Simulation summary

CoAgCu6 (space group Pmm2, no. 25) by DFT (r2SCAN) → net moment 0.00 μB/atom
ZrNi9Al2 (space group P4/mmm) by DFT (r2SCAN) → interband ε2 (3 eV) 15, interband ε2 (5 eV) 7.9
trirutile ZnSb2O6, p-type transport by HSE06 with spin–orbit coupling → Seebeck coefficient at 300 K (doping 1e+18 per cm³) 716 μV/K, Seebeck coefficient at 300 K (doping 1e+19 per cm³) 519 μV/K, Seebeck coefficient at 300 K (doping 1e+20 per cm³) 327 μV/K, Seebeck coefficient at 300 K (doping 1e+21 per cm³) 152 μV/K
HfMoP (space group P-62m, no. 189) by DFT (r2SCAN) → vibrational free energy (50 K) 42 meV/atom, vibrational free energy (100 K) 40 meV/atom, vibrational free energy (200 K) 26 meV/atom, vibrational free energy (298 K) 2 meV/atom, vibrational free energy (600 K) -110 meV/atom, vibrational free energy (1000 K) -318 meV/atom
NaSn2Sb2 (space group R-3m, no. 166), 119Sn Mössbauer spectrum by r2SCAN+rVV10 → isomer shift against CaSnO3 or SnO2 (Sn) 2.41 mm/s, quadrupole splitting (Sn) 0.09 mm/s, field gradient Vzz (Sn) -1.09 ×10²¹ V/m², field gradient's asymmetry (Sn) 0.00
CuGa2TaN4 (space group Pmn21, no. 31) by DFT (r2SCAN) → density 7.61 g/cm³, energy above competing phases 175 meV/atom, cohesive energy 5.16 eV/atom
MnFeCoNi9 (space group P4mm, no. 99) by PET-OMat-S (machine-learned potential) → lowest optical phonon at the zone centre (negative if imaginary) 110.7 cm⁻¹
ordered KTa0.75Nb0.25O3 (space group Im-3m, no. 229), (111) biaxial strain, ε = -2% by hybrid DFT (HSE06) → theoretical band gap 3.32 eV
Ti2N2S (space group P63/mmc), (0001) surface, ending in half a plane of S over Ti by DFT (r2SCAN) → tensile surface stress averaged over directions 0.3 N/m
Nb12WAl3 (space group Pmmm, no. 47) by DFT (r2SCAN) → field gradient Vzz (W) -3.17 ×10²¹ V/m², field gradient's asymmetry (W) 0.87
SrCa2InO (space group P4/mmm, no. 123) by r2SCAN+rVV10 → interband ε2 (3 eV) 9.1, interband ε2 (5 eV) 3.9
La7GaBi2N2 (space group I4/mmm, no. 139) by r2SCAN+rVV10 → absorption of a small sphere in water (400 to 700 nm) 17 μm²/μm³, absorption of a small sphere in water (700 to 1350 nm) 8.5 μm²/μm³
Ba4MnGa2S6F4 (space group Cmce) by DFT (r2SCAN) → bulk over shear modulus 1.96, longitudinal sound speed 4.43 km/s, transverse sound speed 2.44 km/s, mean sound speed 2.72 km/s, Debye temperature 290 K, minimum lattice thermal conductivity 0.66 W/(m K)
glassy Ge20As8Te72 (at.%) by r2SCAN with HSE06's shift (remark: a learned potential made the glass; this method failed a lab check: Tauc gap, between like materials) → theoretical Tauc gap 0.650 eV
LiSc3C (space group Pm-3m, no. 221) by DFT (r2SCAN) → density 2.64 g/cm³, energy above competing phases 117 meV/atom, states at Fermi level 1.14 per eV per atom
AgCuHgSiS4 (space group I-4, no. 82), hole self-trapping by DFT (r2SCAN) (remark: no self-trapped carrier was found) → trapping energy 0.00 eV
Mg3As2 (space group R-3c, no. 167) by DFT (r2SCAN) → volume 22.5 Å³/atom; vs measured: Mg3As2 (Pn-3m): volume 22.70 Å³/atom (diffraction)
Al11O15N (space group P1, no. 1), N antisite on the Al site, Wyckoff position 1a (0.52, 0.24, 0.86) by r2SCAN with HSE06 band edges (remark: further charges may be stable) → transition level above valence band (-1/-2) 3.43 eV, transition level below conduction band (-1/-2) 2.52 eV, transition level above valence band (-2/-3) 4.49 eV, transition level below conduction band (-2/-3) 1.46 eV, transition level above valence band (-3/-4) 5.52 eV, transition level below conduction band (-3/-4) 0.43 eV
half-Heusler TiNiSn (space group F-43m) by OFR2 → isotropic shear modulus 75.8 GPa, isotropic Young's modulus 193 GPa, isotropic Poisson's ratio 0.274, elastic constant C11 250 GPa, elastic constant C12 88.5 GPa, elastic constant C13 88.5 GPa; vs measured: shear modulus 67.5 GPa (half-Heusler, isotropic polycrystal, printed as c44, RUS), Young's modulus 171.6 GPa (half-Heusler, polycrystal, RUS), Poisson's ratio 0.271 (half-Heusler, polycrystal, hot-pressed)
RbPuBr6 (space group C2/m, no. 12) by r2SCAN+rVV10 → sizes of spin moments (with spin-orbit coupling, Pu) 3.24 μB
TaO2 (110) (P42/mnm)/Sr3SiO (010) (Pnma) interface by r2SCAN+rVV10 (remark: this method failed a lab check: work of separation) → work of separation 2.08 J/m²
Pb3GeO5 (space group P21) by DFT (r2SCAN) → mean linear thermal expansion at 300 K in the full quasi-harmonic approximation by r2SCAN 12.4 10⁻⁶/K, share of the positive part of the expansion at 300 K that modes with a negative Grüneisen parameter cancel, by r2SCAN 4 %
Ba2NiTeO6 (space group Fm-3m, no. 225) by r2SCAN+U → mean Bader basin volume (Ba) 20.9 Å³, mean Bader basin volume (Ni) 9.0 Å³, mean Bader basin volume (Te) 8.3 Å³, mean Bader basin volume (O) 12.4 Å³
grossite CaAl4O7, Mg-on-Al substitution, Wyckoff site 8f, x = 0.12, y = 0.44, z = 0.74, optimal growth conditions for forming this defect by r2SCAN with HSE06 band edges (remark: further charges may be stable) → formation energy with Fermi level at valence band top (charge 0) 1.70 eV, formation energy with Fermi level at valence band top (charge -1) 3.57 eV